K$_{2}$PdCl$_{6}$ (100) covered by PbS (100) / r2SCAN+rVV10 / work of separation 0.213 J/m² / shortest distance across 3.29 Å / interface dipole -0.0425 eV
Ag2 Ca2 Mn1 Ni7 (space group #6) / r2SCAN+rVV10 / formation energy -0.03 eV per atom
LiCuVO4 (space group Imma) / revPBE+D3 / lattice constant a 5.664 Å / lattice constant b 5.757 Å / lattice constant c 8.731 Å; vs observed: a = 5.648, b = 5.786, c = 8.694 Å (single crystal, 1.6 K, single-crystal neutron diffraction, on the paper's own axes)
Bi1 Mn6 O12 P1 (space group #216) / r2SCAN+U / interband ε2 (0.5 eV) 8.0 / interband ε2 (0.75 eV) 3.8 / interband ε2 (1 eV) 2.0 / interband ε2 (1.25 eV) 1.1 / interband ε2 (1.5 eV) 0.65 / interband ε2 (2 eV) 0.57
In3 Y2 Zr1 (space group #123) / r2SCAN / reflectance (450 nm) 48 % / reflectance (550 nm) 50 % / reflectance (633 nm) 50 % / reflectance (650 nm) 50 %
AlCr5Se8 (space group F-43m), (111) surface, ending in Cr over Al, from the bulk band edges / r2SCAN / surface ionization energy 3.99 eV
Cu1 Mg14 Y1 (space group #187) / r2SCAN / resistivity times mean free path along worst axis 40.8 ×10⁻¹⁶ Ω m²
Ba2Ir3As4 (space group Fmmm), 193Ir Mössbauer spectrum / r2SCAN / mean isomer shift against Ir metal -0.56 mm/s
YTaPd2Sn2 (space group Pmn21) / r2SCAN / field gradient Vzz (Y) 2.17 ×10²¹ V/m² / field gradient's asymmetry (Y) 0.88 / field gradient Vzz (Ta) 6.03 ×10²¹ V/m² / field gradient's asymmetry (Ta) 0.85 / quadrupole coupling size (Ta) 462 MHz / highest NQR line (Ta) 91.3 MHz
Au3 Cu1 Sb4 Sn4 (space group #215) / HSE06 / formation energy 0.02 eV per atom
Cr1 F6 Ga1 (space group #149) / r2SCAN+U / calculated least direct gap 3.61 eV
P41212 Ti5Si4(001) on F-43m ErAuSn(100) / r2SCAN+rVV10 (remark: this method failed a lab check: work of separation) / work of separation 2.90 J/m²
Ba3 N3 O4 U2 (space group #71) / r2SCAN / states at Fermi level with spin-orbit coupling 0.92 per eV per atom
Au1 Pt5 (space group #123), +2.4% biaxial strain in the (001) plane, other dimensions held / HSE12 / calculated band gap 0.00 eV
cristobalite-type BAsO4 (space group I-4), Mo on As's site, in the growth that favours it most / r2SCAN with HSE06 band edges / formation energy with Fermi level in mid gap 1.19 eV
Sr4Ag2N (space group I4/mmm) / r2SCAN / shear modulus 15.6 GPa / Young's modulus 40.4 GPa / Poisson ratio 0.30 / density 4.48 g/cm³ / hydrostatic bulk modulus 33.1 GPa / universal anisotropy index 0.67
CdGeAsP (space group I212121), holes / r2SCAN + spin-orbit coupling (remark: The undoped crystal's own electrons and holes change the coefficient by 10 μV/K or more up to 10¹⁸ per cm³ at 900 K, and the second set's often at heavier doping and lower temperature too. Those values hang on the gap, and on giving electrons and holes the same relaxation time. r2SCAN usually makes a gap too narrow. HSE06 gives these bands a gap of 1.07 eV) / highest power factor over relaxation time (300 K) 9.0 ×10¹⁰ W/(m K² s) / highest power factor over relaxation time (600 K) 31 ×10¹⁰ W/(m K² s) / highest power factor over relaxation time (900 K) 55 ×10¹⁰ W/(m K² s)
Cr1 Cu3 Fe3 O15 Sc5 (space group #157) / r2SCAN+U+rVV10 / bulk modulus 168 GPa
Mn2 O12 S3 (space group #15) / r2SCAN+U / mean Bader charge (Mn) 1.96 e / mean Bader charge (S) 4.10 e / mean Bader charge (O) -1.35 e
TiV2Rh (space group F-43m) / r2SCAN / electrons per atom (filled shells, Ti 3d) 2.9 / band centre from the Fermi level (filled shells, Ti 3d) -2.00 eV / electrons per atom (filled shells, V 3d) 3.9 / band centre from the Fermi level (filled shells, V 3d) -1.54 eV / electrons per atom (filled shells, Rh 4d) 8.2 / band centre from the Fermi level (filled shells, Rh 4d) -3.64 eV
rock-salt ScSe (space group Fm-3m), +2% biaxial strain in the (001) plane, other dimensions held / HSE06 (remark: without LO-TO splitting) / highest zone-center phonon 249 cm⁻¹
Ge1 Li1 Tb1 (space group #189) / r2SCAN / electrons per atom (filled shells, Tb 5d) 2.1 / band centre from the Fermi level (filled shells, Tb 5d) -2.00 eV / electrons per atom (filled shells, Ge 4s) 1.4 / band centre from the Fermi level (filled shells, Ge 4s) -7.98 eV / electrons per atom (filled shells, Ge 4p) 3.5 / band centre from the Fermi level (filled shells, Ge 4p) -1.68 eV
Au1 Ga2 Mg5 (space group #55) / r2SCAN / states at the Fermi level per eV per atom of its element (Au 5d) 0.044 / states at the Fermi level per eV per atom of its element (Ga 4s) 0.070 / states at the Fermi level per eV per atom of its element (Ga 4p) 0.62
LiLuZnWO6 (space group P21) / r2SCANh / formation energy -2.58 eV per atom
Ge1 P1, neutral antisite Ge on the P sublattice in a sheet, 48-atom cell / PBEsol (remark: doubtful: a missing or small moment may come from starting with too little spin, or none) / calculated widest gap near the Fermi level 1.236 eV / calculated gap between filled and empty levels 0.000 eV
wurtzite MgSe (space group P63mc), +1.2% biaxial strain in the (10-10) plane / PBEsol / lowest optical phonon at the zone centre (negative if imaginary) 53.65 cm⁻¹ / mean lattice thermal conductivity at 300 K 17.14 W/(m K) / lattice thermal conductivity across the c axis at 300 K 16.26 W/(m K) / lattice thermal conductivity along the c axis at 300 K 18.89 W/(m K) / mean lattice thermal conductivity at 300 K with a single isotope of each element 18.35 W/(m K)
Pd1 Pt1 Zr6 (space group #200) / EAM (force field) / lowest optical phonon at the zone centre (negative if imaginary) 51.65 cm⁻¹
Ba1 In1 Pt1 (space group #198) / r2SCAN / plasma frequency 3.02 eV / rms Fermi velocity 4.79 ×10⁵ m/s / resistivity times mean free path 28.0 ×10⁻¹⁶ Ω m²
Au2 Th1 (space group #191) / r2SCAN / logarithmic mean energy of the phonons that couple in r2SCAN 7.8 meV / product of λ and the phonons' mean square energy 32 meV²
Ni3 Pd3 Sn2 (space group #47) / r2SCAN / interband ε2 (0.5 eV) 45 / interband ε2 (0.75 eV) 60 / interband ε2 (1 eV) 83 / interband ε2 (1.25 eV) 61 / interband ε2 (1.5 eV) 46 / interband ε2 (2 eV) 27
LaNi3Au2 (space group P6/mmm) / r2SCAN / magnetic moment 0.04 μB per atom
Tl2SnAs2S6 (space group P-3) / r2SCAN+rVV10 / mean phonon frequency (Tl) 40 cm-1 / mean phonon frequency (Sn) 134 cm-1 / mean phonon frequency (As) 173 cm-1 / mean phonon frequency (S) 221 cm-1